First-principles data

DFT-r2SCAN gives hexagonal YNiZn4 in P-6m2 an absorption of a small sphere in water (400 to 700 nm) of 19 μm²/μm³ and an absorption of a small sphere in water (700 to 1350 nm) of 6.9 μm²/μm³.

DFT-PBEsol predicts that orthorhombic W2Co2Ni3 in Cmmm (120° spiral magnetic order) has a density of states within about 0.4 eV of the Fermi level of 1.403 states/eV per atom, a largest spin moment on one atom of 0.740 μB and an energy relative to the parallel start of 108.9 meV per Co atom.

DFT-r2SCAN predicts that hexagonal Sc3Au2In3 in P-62m has an interband ε2 (0.5 eV) of 67, an interband ε2 (0.75 eV) of 42, an interband ε2 (1 eV) of 46, an interband ε2 (1.25 eV) of 35, an interband ε2 (1.5 eV) of 26 and an interband ε2 (2 eV) of 18.

r2SCAN + spin-orbit coupling predicts that tetragonal LaFeCoGe2 in I-4m2 has an orbital moments (spins along [1 −1 0], Co) of 0.091 μB.

a learned potential, on a structure that the potential relaxed and DFT didn't predicts that Pd3In2 in R-3m has a volume by a learned potential, on a structure that it relaxed and DFT didn't of 18.08 Å³ per atom, a formation energy by a learned potential, on a structure that it relaxed and DFT didn't of -0.565 eV per atom and an energy above rivals by a learned potential, on a structure that it relaxed and DFT didn't of 71 meV per atom.

r2SCAN+rVV10 predicts that a cubic Laves phase ZrW2 (111)/rhombohedral La4Ti3O12 (0001) junction (remark: this method failed a lab check: work of separation) has a work of separation of 2.81 J/m².

r2SCAN + spin-orbit coupling gives monoclinic Y2SCl4 in C2/c a valence spin splitting of 0.00 meV, a valence spin splitting coefficient α of 0.00 eV Å, a conduction spin splitting of 0.00 meV and a conduction spin splitting coefficient α of 0.00 eV Å.

DFT-r2SCAN gives In2Al3P4Sb in R3m a hole mass (harmonic mean over directions) of 0.288 m_e.

r2SCAN+rVV10 predicts that monoclinic Cs3Y2PuTe6 in C2/m has an electron effective mass of 13.00 m_e.

r2SCAN with HSE06 band edges gives Si vacancy in stannite Cu2ZnSiS4 in I-42m (in the growth that favours it most) a formation energy with Fermi level in mid gap of 2.84 eV.

DFT-r2SCAN predicts that tetragonal Y2Ni3RuP4 in P-4m2 has a volume of 14.5 Å³/atom.

DFT-r2SCAN predicts that CaPt2Sn2 in P4/nmm has an absorption of a small sphere in water (400 to 700 nm) of 31 μm²/μm³ and an absorption of a small sphere in water (700 to 1350 nm) of 5.0 μm²/μm³.

DFT-r2SCAN gives rhombohedral SrZn(SO4)2 in R-3 an energy above hull of 24 meV/atom, a cohesive energy of 4.63 eV/atom and a density of 4.07 g/cm³.

DFT-r2SCAN predicts that the Ca_Ga-C_N associate in wurtzite GaN has a transition level above valence band (+2/-1) of 0.22 eV and a transition level above valence band (-1/-2) of 2.23 eV.

r2SCAN + spin-orbit coupling predicts that orthorhombic La2OSe2 in Pnma has a valence spin splitting of 0.00 meV, a valence spin splitting coefficient α of 0.00 eV Å, a conduction spin splitting of 0.00 meV and a conduction spin splitting coefficient α of 0.00 eV Å.

DFT-r2SCAN gives monoclinic Zn2RhF8 in C2/m a field gradient Vzz (Zn) of -4.55 ×10²¹ V/m², a field gradient's asymmetry (Zn) of 0.12, a quadrupole coupling size (Zn) of 13.4 MHz, a highest NQR line (Zn) of 4.01 MHz, a field gradient Vzz (Rh) of -22.7 ×10²¹ V/m² and a field gradient's asymmetry (Rh) of 0.05.

In the lab, CuF2 (P21/c) shows an ordered moment of 0.75 μB (for Cu, at 1.9 K, by neutron diffraction, on a powder). rVV10 predicts that orthorhombic CuF2 in Cmce (remark: not the ground state) has a largest spin moment on one atom of 0.732 μB.

DFT-r2SCAN predicts that orthorhombic PtGeS in Pca2_1 has a magnetic moment of 0.00 μB/atom.

DFT-r2SCAN gives the 193Ir Mössbauer spectrum of Y3IrCu2Al3 in P-62m an isomer shift against Ir metal (Ir) of 1.10 mm/s.

DFT-r2SCAN predicts that orthorhombic Be2PN3 in Cmc2_1 (remark: signs depend on the cell's orientation) has a piezoelectric strain coefficient (d15) of 0.7 pC/N, a piezoelectric strain coefficient (d24) of 1.1 pC/N, a piezoelectric strain coefficient (d31) of 0.2 pC/N, a piezoelectric strain coefficient (d32) of 0.0 pC/N and a piezoelectric strain coefficient (d33) of -0.1 pC/N.

DFT-r2SCAN predicts that orthorhombic K2B2Se3O10 in Pnma has a quadrupole coupling size (B) of 0.527 MHz and a highest NQR line (B) of 0.265 MHz.

r2SCAN+rVV10 gives Zr2SeS3 in C2/m a gap slope with pressure of -114 meV/GPa, a theoretical gap slope with log volume of 2.88 eV, a theoretical least direct gap slope with log volume of 2.21 eV and a hydrostatic bulk modulus of 25.3 GPa.

DFT-r2SCAN predicts that monoclinic In2Al2N3P in Cm (+1.5% strain applied along the [001] axis) has a lowest optical phonon at the zone centre (negative if imaginary) of 91.46 cm⁻¹.

vdW-DF-C09 predicts that monoclinic Hf2TiPd2Ni2Bi4 in Pm (pressure: 8 GPa) has a density of states within about 0.4 eV of the Fermi level of 0.556 states/eV per atom.

r2SCAN+rVV10 predicts that monoclinic CuHgI3 in C2/m has a nearest neighbours (Cu–I) of 2.51 Å and a nearest neighbours (Hg–I) of 2.74 Å.

DFT-r2SCAN predicts that orthorhombic La4NiPd3 in Pmm2 has a unscreened plasma energy of free electrons of 4.45 eV, a least unscreened plasma energy over polarisations of 3.72 eV, a lowest plasmon of 10.85 eV, a plasmonic quality −ε1/ε2 at 633 nm of 0.10, a sunlight absorbed by an opaque piece of 44 % and a daylight through a 10 nm film of 29 %.

When Pd2Si (P-62m) is measured, the Debye temperature is 337 K (calorimetric, low-temperature specific heat). DFT-r2SCAN predicts that Fe2P-type Pd2Si has a highest phonon frequency of 410 cm-1, a mean phonon frequency of 183 cm-1, a Debye temperature of the mean phonon frequency of 352 K, a widest phonon gap of 59 cm-1, a zero point energy of 34.1 meV/atom and an isochoric specific heat at 298 K of 0.287 J/(g K).

DFT-r2SCAN predicts that hcp Cd in P6_3/mmc (pressure: 4.5 GPa) (remark: doubtful: the k-mesh, or the interpolation on it, may be too coarse) has a change in volume of -8.129 %.

DFT-r2SCAN predicts that trigonal IrPt2Sb6 in P-31m has a mean Bader basin volume (Ir) of 24.1 Å³, a mean Bader basin volume (Pt) of 22.4 Å³ and a mean Bader basin volume (Sb) of 23.9 Å³.

r2SCAN+rVV10 shifted to the HSE06 gap predicts that Cs2AgPmI6 in P-3m1 has a refractive index at long wavelengths of 2.02, an electronic permittivity of 4.10, a refractive index at 589 nm of 2.11, a birefringence at long wavelengths of 0.009, a birefringence at 589 nm of 0.021 and a Abbe number of 15.

DFT-r2SCAN gives rhombohedral InBS2 in R-3m a rms displacement at 298 K (In, c) of 0.232 Å, a rms displacement at 298 K (In, perpendicular to c) of 0.175 Å, a rms displacement at 298 K (B, c) of 0.129 Å, a rms displacement at 298 K (B, perpendicular to c) of 0.114 Å, a rms displacement at 298 K (S, c) of 0.134 Å and a rms displacement at 298 K (S, perpendicular to c) of 0.121 Å.

r2SCAN+rVV10 gives amorphous Sn-Ge-Zn-O (cation ratio Sn:Ge:Zn = 63:27:10) (remark: a learned potential made the glass) a mean Born charge (Ge) of 3.63 e, a mean Born charge (O) of -2.00 e, a mean Born charge (Sn) of 4.13 e and a mean Born charge (Zn) of 2.27 e.